Simulation summary

Q: What does DFT-r2SCAN give for NpBa2S6 [#119]?
A: The atomic volume is 26.6 Å³ per atom.

Task: estimate the DFT-r2SCAN result for PtLi2H4 [#139].
Answer: ρ 5.36 g/cc and atomisation energy per atom 3.07 eV per atom

Task: estimate the DFT-r2SCAN result for BeLaN2 [#12].
Answer: atomic volume 13.1 Å³ per atom

Task: estimate the r2SCAN+rVV10 result for LiCuO [P4/mmm].
Answer: ρ 4.74 g/cc, formation energy with respect to competing phases 114 meV/atom and atomisation energy per atom 4.06 eV per atom

Task: estimate the DFT-r2SCAN result for PdMgSr [#129].
Answer: width of the photon-energy interval showing hyperbolic behaviour 0.00 eV, C* value in CIELAB colour space 13, L* value 83, a* (redness/greenness) 5, colour coordinate b* 12 and minimum plasma energy over polarizations 2.84 eV

Q: What does RPBE+D3 give for AlGa2As3 [#119]?
A: The hole conductivity effective mass (directional harmonic mean) is 0.146 m_0.

Task: estimate the VASP (LDA) result for Sn knocked out of AlAs at +2% strain.
Answer: displacement energy Ed 11.3 eV, minimum electron kinetic energy for displacement (E_min) 429 keV, formation energy of the Frenkel defect 6.17 eV and barrier to recombination 0.362 eV

Q: What does r2SCAN+rVV10 give for O-form phosphorus pentoxide?
A: The ρ is 2.75 g/cc, the formation energy with respect to competing phases is 14 meV/atom and the atomisation energy per atom is 5.20 eV per atom.
Measurements on it find a density of 2.7 g/cm³ (orthorhombic). Measurements on P4O10 (phase not stated) find a cohesive energy of 6734.3 kJ/mol (enthalpy of atomisation at 298 K).

Task: estimate the DFT-r2SCAN result for BeNaRbF4 [#156].
Answer: ρ 3.25 g/cc, formation energy with respect to competing phases 29 meV/atom and atomisation energy per atom 4.56 eV per atom

Task: estimate the DFT-r2SCAN result for α-magnesium sulfate.
Answer: E_form -2.12 eV per atom
When MgSO4 (Cmcm) is measured, the formation enthalpy is -1284.9 kJ/mol, or -2.2195 eV/atom (298 K).

Task: estimate the DFT-PBEsol result for 4H-copper [#194].
Answer: ρ 9.207 g/cc, average nearest-neighbor distance 2.530 Å, a-axis lattice constant 2.532 Å, c-axis length 8.258 Å and shortest interatomic distance involving Cu 2.530 Å
As measured, Cu (cubic, Fm-3m) has a density of 8.96 g/cm³ (298 K).

Task: estimate the DFT-PBEsol result for Rb2PtC2 [P-3m1] (+3% biaxial strain in the (0001) plane) (remark: without LO-TO splitting).
Answer: top zone-centre optical mode 1780 cm-1
In experiments on unstrained Rb2PtC2 (P-3m1), the highest zone-centre phonon is 1833 cm⁻¹ (powder, Raman).

Task: estimate the DFT-r2SCAN result for AlB2-type scandium diboride (at 1.5 GPa).
Answer: lowest optical phonon frequency at Γ (imaginary shown as negative) 423.4 cm-1, ρph(300 K) in the ab plane 8.236 μΩ cm, 300 K lattice-scattering resistivity along c 9.192 μΩ cm, e-ph coupling constant 0.317 and mean free path of electrons at 300 K 13.74 nm
As measured, ScB2 (P6/mmm) at ambient pressure has a resistivity of 55 μΩ cm (293 K, approximate, read from a figure) and a resistivity of 55 μΩ cm.

Q: What does DFT-PBEsol give for Ni3Pd3CoMn [#115] (+2% uniaxial strain along [001], other dimensions held)?
A: The average nearest-neighbor distance is 2.548 Å, the shortest Co nearest-neighbour distance is 2.523 Å and the maximum first-shell bond length around cobalt is 2.592 Å.

Q: What does DFT-r2SCAN give for InLa3O6 [#36]?
A: The hydrostatic piezoelectric charge coefficient is 0.5 pC/N, the algebraically smallest principal piezoelectric strain constant under a polar-axis field is -1.0 pC/N, the max. piezoelectric shear coefficient d_shear is 9.8 pC/N and the maximum thickness-shear mode (TSM) coupling k² is 2.3 %.

Q: What does DFT-r2SCAN give for LaNbO4 [Cmmm]?
A: The E_form is -3.20 eV per atom.